Calculated properties

Formula & Symmetry & expt. & Functional & Volume per atom [Å³ per atom] \\
\hline
zirconium(IV) silicate (ZrSiO$_4$) & I4$_1$/amd, No. 141 & volume = 10.90 Å³/atom (diffraction) & DFT (r2SCAN) & 10.9 \\